First-principles data

## cubic Tl2PtCl6(110)/cubic SiC2N4(110) heterojunction
r2SCAN+rVV10 with HSE06 band edges results
barrier height for holes going from Tl2PtCl6 to SiC2N4: -0.06 eV
barrier height for electrons going from SiC2N4 to Tl2PtCl6: -3.06 eV

## Zr5N2 in P-1, Hf substituting for Zr (site 2 of 3), 1 in 20
HSE06 results
remark: doubtful: it includes the strain energy of another functional's geometry
energy of substitution: 0.02 eV

## hexagonal V4ZnC2As in P-6m2
r²SCAN results
plasma energy: 2.55 eV
RMS Fermi velocity: 2.46 ×10⁵ m/s
ρλ: 20.4 ×10⁻¹⁶ Ω m²
minimum unscreened plasma frequency: 2.44 eV
largest principal plasma frequency: 2.77 eV
resistivity–mean free path product along the best axis: 18.3 ×10⁻¹⁶ Ω m²

## rhombohedral Na4Zr2Si3O12 in R-3c
r²SCAN results
one-dimensional rms displacement of Na atoms at 0 K: 0.078 Å
one-dimensional rms displacement of Zr atoms at 0 K: 0.033 Å
one-dimensional rms displacement of Si atoms at 0 K: 0.042 Å
one-dimensional rms displacement of O atoms at 0 K: 0.064 Å

## 1T-ZrTe2 in P-3m1, holes
HSE06 with spin–orbit coupling results
maximum S²σ/τ at 300 K: 1.2 ×10¹⁰ W/(m K² s)
maximum S²σ/τ at 600 K: 3.8 ×10¹⁰ W/(m K² s)
maximum S²σ/τ at 900 K: 5.4 ×10¹⁰ W/(m K² s)

## Ni2PdSe4 in Fd-3m
r²SCAN results
σ_abs/V for a small spherical nanoparticle in water at λ = 400–700 nm: 20 μm²/μm³
σ_abs/V for a small spherical nanoparticle in water at λ = 700–1350 nm: 5.8 μm²/μm³

## tetragonal HfMnRh4Zn2 in P4/mmm
r²SCAN results
bulk elastic modulus: 192 GPa

## P-3m1 PtSe2(0001) on Im-3m V(111)
r2SCAN+rVV10 results
interface separation energy: 2.52 J/m^2
smallest cross-interface atomic separation: 2.38 Å
contact potential difference Φ(PtSe2) − Φ(V): 1.04 eV

## beta-ZrSi
r²SCAN results
unscreened plasma frequency: 3.7 eV
Fermi velocity vF (rms): 0.61 ×10⁶ m/s
total DOS at the Fermi level (both spins): 0.24 per eV per atom
total e–ph coupling constant: 0.17
electron-phonon coupling parameter for transport: 0.17
median phonon energy weighted by α_tr²F(ω)/ω: 23 meV

## CsCaSbCl6 in P312, +1% biaxial strain in the (0001) plane
HSE06+BSE results
binding energy Eb of the lowest-energy direct exciton: 1.216 eV
excitation energy of the lowest-lying bright excitonic state: 3.239 eV
threshold energy for strong absorption (10 per micrometer): 3.094 eV
reflectance at 589 nm: 10.74 %
refractive index at a wavelength of 589 nm: 1.975

## orthorhombic NpPd2Au3 in Imm2
r²SCAN results
average Np Bader charge: 1.70 e
average Pd Bader charge: -0.25 e
average Au Bader charge: -0.40 e

## cubic Ba2FeSbO6 in Fm-3m
r2SCAN+U results
number of electrons in occupied 5p states per Sb atom: 1.1
DOS-weighted average of E − E_VBM over occupied Sb 5p states: -4.53 eV
number of electrons in occupied 2p states per O atom: 5.2
DOS-weighted average of E − E_VBM over occupied O 2p states: -1.93 eV

## LaCo3Ni2 in P6/mmm
r2SCAN with spin–orbit coupling results
orbital moment of Co for c-axis magnetisation: 0.098 Bohr magnetons
orbital moment of Ni for c-axis magnetisation: 0.037 Bohr magnetons
Co orbital moment for magnetization along the a axis: 0.078 Bohr magnetons
Ni orbital moment for magnetization along the a axis: 0.041 Bohr magnetons

## triclinic C11H10O4 in P-1
r2SCAN+rVV10 results
hole mass 6° off the a-axis: 5.7 m₀
hole effective mass mh* at 10° from [010]: 8.7 m₀

## tetragonal RbKCaO2 in I4mm
r²SCAN results
electronic density of states near the Fermi level (within about 0.2 eV): 0.861 states/eV per atom

## Fm-3m LaBi(100) on F-43m CdTe(100)
r2SCAN+rVV10 results
smallest cross-interface atomic separation: 3.19 Å
interface dipole barrier: -0.721 eV

## rhombohedral Ca3Al2O6 in R-3m
an estimate of Ce³⁺'s light (PBEsol ΔSCF and a learned potential's force constants, scaled to measurement) results
estimated Ce³⁺ 5d–4f photoluminescence (PL) energy: 2.54 eV

## TiV2Ga2 in P4/mbm
r²SCAN results
magnitude of the V quadrupole coupling constant: 2.29 MHz
highest NQR transition frequency for V: 0.486 MHz
main component Vzz of the EFG tensor at Ga: 3.85 ×10²¹ V/m²
quadrupole asymmetry parameter for gallium: 0.87
magnitude of the Ga quadrupole coupling constant: 15.9 MHz
highest NQR transition frequency for Ga: 8.91 MHz

## FeRh9Pt2 in P4/mmm
r²SCAN results
average atomic basin volume of iron from Bader analysis: 9.9 Å3
average atomic basin volume of rhodium from Bader analysis: 14.0 Å3
average atomic basin volume of platinum from Bader analysis: 15.7 Å3

## CsV3[BP2O8(OH)2]2·2H2O in C2/m
r2SCAN+U results
average Cs Bader charge: 0.93 e
average V Bader charge: 2.06 e
average H Bader charge: 0.64 e
average B Bader charge: 2.45 e
average P Bader charge: 3.89 e
average O Bader charge: -1.49 e

## La4RhGe in P21/m
r²SCAN results
volume: 30.7 Å^3/atom

## Rb3GePSe7 in P-1, Cl on Se's site, site 2i at 0.47 0.48 0.7
HSE06 results
remark: further charges may be stable
(1+/1-) transition level above the valence band: 1.23 eV
(1+/1-) transition level below the conduction band: 1.27 eV

## MgBeSi2As4 in I-4
r2SCAN shifted to the HSE06 gap results
theoretical absorption edge offset above Eg: 0.50 eV
lowest photon energy with direct absorption coefficient α_dir ≥ 10 μm⁻¹: 2.70 eV
589 nm absorption coefficient due to k-conserving transitions: 0.36 per μm
ideal PCE at 0.5 μm absorber thickness (direct transitions only): 15.1 %

## TaSn3Te6Se2 in Pm
r2SCAN+rVV10 results
density: 6.516 g/cm3
⟨dNN⟩: 2.798 Å
a-axis length: 7.171 Å
lattice parameter b: 3.900 Å
unit-cell parameter c: 13.31 Å
angle between the a and c axes of the conventional cell: 90.88 °